Reported measurements

Experiment gives NaFe4Mo5O20 (P-1, 60 atoms per cell, 293 K, diffraction) a volume of the conventional unit cell of 849.5 Å³.
Experiments find that CaCl2O8 (Pbca, Z = 8, 295 K, diffraction) has a volume of the conventional unit cell of 1185 Å³.
Experiment gives LiMn2O4 (Fd-3m, Z = 8, powder, 298 K, X-ray diffraction) a volume of the conventional unit cell of 559.5 Å³.
Experiments find that KAu(CN)2 (R-3, hexagonal axes, 54 atoms per cell) has a volume of the conventional unit cell of 1210 Å³.